Computed values

| Formula | Symmetry | Case | Method | Result | experimental value |
|---|---|---|---|---|---|
| silicon tetrafluoride (SiF₄) | No. 217 | at 2 GPa | HSE06+D3 | volume 14 Å³ per atom | SiF4 (I-43m) at ambient pressure: volume 15.83 Å³/atom (diffraction) |
| V₂ZnC | No. 194 | - | r2SCAN meta-GGA | interband ε2 (3 eV) 15; interband ε2 (5 eV) 9.0 | - |